Simulation summary

Within DFT-r2SCAN, Ba3CdRu2O9 (P63/mmc) is found to have an energy above the convex hull of 0.0 meV per atom, a cohesive energy of the solid of 5.10 eV/atom and a crystallographic density D$_x$ of 6.62 g/cm3. Within SG4, SrSeF$_6$ (#12) (remark: doubtful: it includes the strain energy of another functional's geometry) is found to have an E$_{form}$ of -2.48 eV/atom. Within DFT-r2SCAN, Ti$_3$CdO (#221) is found to have a crystallographic density D$_x$ of 6.15 g/cm3, an energy relative to competing phases of 59 meV per atom and a total density of states (TDOS) at E$_F$ of 0.37 per eV per atom. Mn$_2$RuRh (#123) was studied in DFT-r2SCAN, where its unscreened Drude ħω_p equals 4.46 eV, its lowest of the three principal unscreened plasma energies equals 4.23 eV, its energy of the lowest plasmon mode equals 9.27 eV, its LSPR quality factor −ε′/ε″ (λ = 633 nm) equals 0.30, its percentage of solar radiation absorbed by an opaque slab equals 37 % and its luminous transmittance T$_{lum}$ for a 10 nm thin film equals 23 %. Within r2SCAN+SOC, electrons in SrMgSi (#62) (remark: The undoped crystal's own electrons and holes change the coefficient by 10 μV/K or more up to 10¹⁸ per cm³ at 300 K, up to 10¹⁹ at 600 K and up to 10²⁰ at 900 K, and the second set's often at heavier doping and lower temperature too. Those values hang on the gap, and on giving electrons and holes the same relaxation time. r2SCAN usually makes a gap too narrow. HSE06 gives these bands a gap of 0.35 eV) is found to have a Seebeck coefficient at 300 K and a carrier concentration of 1e+18 cm⁻³ of -401 uV/K, a Seebeck coefficient at 300 K and a carrier concentration of 1e+19 cm⁻³ of -222 uV/K, a Seebeck coefficient at 300 K and a carrier concentration of 1e+20 cm⁻³ of -84 uV/K and a Seebeck coefficient at 300 K and a carrier concentration of 1e+21 cm⁻³ of -53 uV/K. Y$_2$BiO$_2$(101) (I4/mmm) grown on Y$_2$O$_3$(110) (Ia$\bar{3}$) was studied in r2SCAN+rVV10 (remark: this method failed a lab check: work of separation), where its work per unit area to separate the interface into two free surfaces equals 1.76 J/m^2. CaB4O7 (P21/c) was studied in r2SCAN0, where its E$_{form}$ equals -2.86 eV/atom. When it is measured, the formation enthalpy is -798.3 kcal/mol (298 K, crystalline). Hf$_2$MnCo$_3$ (#166) was studied in DFT-r2SCAN, where its elastic constant C$_{11}$ equals 292 GPa, its elastic constant C$_{12}$ equals 109 GPa, its elastic constant C$_{13}$ equals 96.2 GPa, its elastic constant C$_{33}$ equals 271 GPa, its elastic constant C$_{44}$ equals 66.7 GPa and its elastic constant C$_{14}$ equals 21.6 GPa. CsNaMnCl$_6$ (#149) was studied in r2SCAN+U+rVV10, where its 300 K effective density of valence-band states N$_V$ equals 3e+21 cm^-3, its energy offset ΔE to the next same-spin valence band equals 0.00 eV and its absolute VBM↑–VBM↓ separation equals 0.01 eV. Within DFT-r2SCAN, calcite-type AlBO$_3$ is found to have a bulk modulus K of 227 GPa. Experimentally, it has a bulk modulus of 207.2 GPa (synchrotron powder XRD in a diamond anvil cell at room temperature). Within DFT-r2SCAN, Ba$_4$Au (#221) is found to have an average Bader volume of Ba of 57.8 Å³ and an average Bader volume of Au of 52.5 Å³. Within r2SCAN+U, K$_2$Mn$_3$(SO$_4$)$_3$(OH)$_2$·2H$_2$O (#36) is found to have an E$_{form}$ of -1.72 eV/atom. Within r2SCAN shifted to the HSE06 gap, Cs$_2$PdHg$_2$H$_4$ (#139) is found to have a direct absorption onset at α = 10 μm⁻¹ of 0.87 eV and a theoretical maximum power conversion efficiency of a 0.5 μm thick solar cell from direct absorption of 24.7 %. Sc3AlN4 (R-3m) (-1% biaxial strain in the (0001) plane) was studied in DFT-HSE06, where its calculated VBM–CBM gap equals 1.25 eV. Within optPBE-vdW, a (010)-oriented surface of Ta$_{11}$Nb (#65) (film thickness 13.9 Å) is found to have a work function φ of 4.88 eV. Mn$_3$Pd$_{12}$Cu (#123) was studied in DFT-r2SCAN, where its per-atom electron population of the occupied Mn(3d) states equals 5.4, its barycentre of the filled part of the Mn 3d band referenced to the Fermi energy equals -2.92 eV, its per-atom electron population of the occupied Pd(4d) states equals 9.4, its barycentre of the filled part of the Pd 4d band referenced to the Fermi energy equals -2.69 eV, its per-atom electron population of the occupied Cu(3d) states equals 9.8 and its barycentre of the filled part of the Cu 3d band referenced to the Fermi energy equals -2.10 eV. cubic Mg$_2$Ge was studied in r2SCAN+SOC (remark: The undoped crystal's own electrons and holes change the coefficient by 10 μV/K or more up to 10¹⁹ per cm³ at 600 K and up to 10²⁰ at 900 K, and the second set's often at heavier doping and lower temperature too. Those values, of which some even have their sign reversed, hang on the gap, and on giving electrons and holes the same relaxation time. r2SCAN usually makes a gap too narrow. HSE06 gives these bands a gap of 0.44 eV), where its Seebeck coefficient at zero doping and 300 K with 1/τ(E) ∝ DOS(E) equals -384 uV/K, its Seebeck coefficient at zero doping and 600 K with 1/τ(E) ∝ DOS(E) equals -246 uV/K and its Seebeck coefficient at zero doping and 900 K with 1/τ(E) ∝ DOS(E) equals -180 uV/K. Within r2SCAN+rVV10, Rb$_3$Nb$_2$Br$_9$ (#194) is found to have a V/N of 31.4 Å³/atom. As measured, Rb3Nb2Br9 (P63/mmc) has a volume of 31.99 Å³/atom (diffraction). Within DFT-r2SCAN, Sr$_2$Ru$_2$As$_2$N (#12) is found to have an ε″ (interband, 3 eV) of 9.9 and an ε″ (interband, 5 eV) of 6.1. La$_3$SnO (#221) was studied in PBEsol+SOC, where its electron–phonon coupling constant λ equals 0.62, its share of the total EPC constant due to the three lowest-frequency phonon branches equals 27 %, its superconducting T$_c$ equals 2.2 K, its T$_c$^aniso equals 2.3 K, its Tc (McMillan) equals 2.4 K and its T$_c$^AD equals 2.5 K. MgNb$_3$Ir$_4$ (#123) was studied in DFT-r2SCAN, where its elastic constant C$_{11}$ equals 321 GPa, its elastic constant C$_{12}$ equals 161 GPa, its elastic constant C$_{13}$ equals 174 GPa, its elastic constant C$_{33}$ equals 310 GPa, its elastic constant C$_{44}$ equals 119 GPa and its elastic constant C$_{66}$ equals 71.0 GPa. CuNb$_2$AsS$_2$ (#160) was studied in DFT-r2SCAN, where its E$_{form}$ equals -0.85 eV/atom. Within DFT-r2SCAN, Hf$_2$NiSb (#11) is found to have a V/N of 19.2 Å³/atom. The Va$_\text{C}^{×}$ defect (site 1 of 2) in V$_4$C$_3$ (#65) (supercell size: 28 atoms, chemical potential limit: V-rich) was studied in DFT-HSE06 (remark: doubtful: it includes the strain energy of another functional's geometry), where its defect formation enthalpy ΔH$_f$ equals 0.91 eV. Pa$_2$TeO$_8$ (#12) was studied in DFT-r2SCAN, where its energy above the convex hull equals 0.0 meV per atom, its cohesive energy of the solid equals 6.26 eV/atom, its crystallographic density D$_x$ equals 8.39 g/cm3 and its formation energy E$_f$ calculated with spin–orbit coupling (SOC) equals -2.835 eV/atom. Within r2SCAN+rVV10, monolayer GeS stacked on monolayer SnSe$_2$ is found to have an E$_{bind}$ of 16.3 meV Å⁻², a van der Waals gap of 3.29 Å and a dipole-induced potential step at the interface of -0.123 eV. La$_2$NiRh$_4$Sb$_3$ (#115) was studied in DFT-r2SCAN, where its abs(m$_{spin}$) on Ni (SOC) equals 0.77 Bohr magnetons, its abs(m$_{spin}$) on Rh (SOC) equals 0.15 Bohr magnetons and its total spin moment (SOC included) equals 0.78 μB per formula unit. C10H11Br2CuNO5S (P-1) was studied in r2SCAN+rVV10, where its calculated VBM–CBM gap equals 1.37 eV. Within rSCAN, LaAlF$_6$ (#225) (+2% axial strain in the [110] direction) (remark: doubtful) is found to have a directional harmonic mean hole mass ⟨1/m$_h$*⟩⁻¹ of 5.642 mₑ. melt-quenched amorphous Al$_2$O$_3$-Sc$_2$O$_3$-MgO (molar ratio 43:22.3:34.7) was studied in a learned potential, where its dens. equals 3.197 g/cm3, its number density n equals 86.060 atoms/nm³ and its average coordination number of the cations equals 4.909. Y on Zr's site next to interstitial H in monoclinic ZrO2 (P21/c) was studied in DFT-HSE06, where its E$_{bind}$ (Y$_\text{Zr}^{×}$ + H$_\text{i}^{•}$ → (Y$_\text{Zr}$-H$_\text{i}$)$^{•}$, > 0 is attractive) equals 0.21 eV, its E$_{bind}$ (Y$_\text{Zr}$′ + H$_\text{i}^{•}$ → (Y$_\text{Zr}$-H$_\text{i}$)$^{×}$, > 0 is attractive) equals 0.34 eV and its E$_{bind}$ (Y$_\text{Zr}$′ + H$_\text{i}$′ → (Y$_\text{Zr}$-H$_\text{i}$)′′, > 0 is attractive) equals -0.10 eV. Within DFT-r2SCAN, Sc$_4$TiPd$_5$ (#123) is found to have a density of states at the Fermi energy of 0.76 per eV per atom.